{"compound": "Fe2CuAl5", "space_group": "Pnnm, no. 58", "method": "r²SCAN", "cell volume per atom [Å^3/atom]": 15.1}
{"compound": "B1 tantalum carbide", "method": "GGA-PBEsol", "cell volume per atom [Å^3/atom]": 11.0, "measured": "volume = 11.04 Å³/atom (diffraction)"}